| compound | space group | case | method | cell volume per atom [Å3/atom] | expt. |
|---|---|---|---|---|---|
| YCuO3 | R-3c | -0.8% biaxial strain in the (0001) plane | SevenNet-l3i5 (machine-learned potential) | 10.9 | - |
| GaAlN₂ | R3m, No. 160 | - | r2SCAN+D3(BJ) | 11.0 | - |
| Rb₂MgCl₂Br₂ | I4/mmm, No. 139 | - | DFT (r2SCAN) | 30.7 | - |
| Mn₂CoSi | F-43m, No. 216 | - | DFT (r2SCAN) | 12.3 | - |
| Ti₆GaGe | P-6m2, No. 187 | - | DFT (r2SCAN) | 16.0 | - |
| RbCaSb | P4/nmm, No. 129 | - | DFT (r2SCAN) | 41.1 | - |
| BaRu₂Si₂ | I4/mmm, No. 139 | - | DFT (r2SCAN) | 20.7 | - |
| YRuGa₂ | Pnma, No. 62 | - | DFT-PBEsol | 18.1 | - |
| Ca₂Pt₃AgSn₄ | P-4m2, No. 115 | - | DFT (r2SCAN) | 22.7 | - |
| KPbPS₄ | Pnma, No. 62 | - | r2SCAN+rVV10 | 25.5 | volume 26.24 Å³/atom (diffraction) |
| Th₄N₄I₃Br | I4mm, No. 107 | - | r2SCAN+SOC | 26.7 | - |
| FeV₄S₈ | P6₃/mmc, No. 194 | - | DFT (r2SCAN) | 16.6 | - |